Computed values

| formula | symmetry | system | expt. | method | remark | result |
|---|---|---|---|---|---|---|
| U3CeRb2O12 | R-3m | - | - | r²SCAN | - | energy above hull 65 meV/atom; cohesive energy 6.26 eV/atom; density 5.69 g/cm³; formation energy with spin-orbit coupling -3.191 eV/atom |
| KNi3AlSi3O12H2 | P1 | - | - | r2SCAN+U | - | volume 11.3 Å³ per atom |
| In2Al2SbTe3 | Imm2 | - | - | MS-PBEl | - | density of states within about 0.2 eV of the Fermi level 0.334 states/eV per atom |
| Ni2W | Cmcm | - | - | DFT-LDA | - | volume 11.7 Å³ per atom |
| PrGdCl3 | C2/m | - | - | r2SCAN+rVV10 | - | volume 27.8 Å³ per atom |
| InAuAgCu | F-43m | - | - | r²SCAN | - | nearest neighbours (Ag–Au) 2.81 Å; nearest neighbours (Cu–Ag) 2.81 Å; nearest neighbours (Cu–In) 2.81 Å |
| alpha-quartz germanium oxide | P3_121 | -1% uniaxial strain along [0001] | unstrained GeO2 (P3121): volume = 13.54 Å³/atom (298 K, diffraction) | AM05 | - | volume 13.5 Å³ per atom |
| melt-quenched amorphous Hf0.59Zr0.41O2 | - | - | - | r2SCAN+rVV10 | a learned potential made the glass; this method failed its lab check; its conductivities tend to be low | Allen-Feldman thermal conductivity (600 K) 1.06 W/(m K) |
| Be8MoGe4Si3P16 | I-4 | - | - | HSE | - | calculated band gap 1.00 eV |
| MgAgSb (magnesium silver antimonide) | F-43m | - | MgAgSb (I-4c2): transverse speed of sound = 1.715 km/s; MgAgSb (phase not stated): longitudinal speed of sound = 3708 m/s (polycrystal) | r²SCAN | - | bulk over shear modulus 2.86; longitudinal sound speed 3.74 km/s; transverse sound speed 1.83 km/s; mean sound speed 2.05 km/s; Debye temperature 210 K; minimum lattice thermal conductivity 0.49 W/(m K) |
| Nb2YO6 | C2/m | (010)-oriented surface, 7.6 Å film | - | GGA-PBEsol | - | density of states within about 0.2 eV of the Fermi level 0.206 states/eV per atom |
| ZrLiKS3 | P2_1/m | - | - | r²SCAN | - | mean electron mass 1.10 electron masses |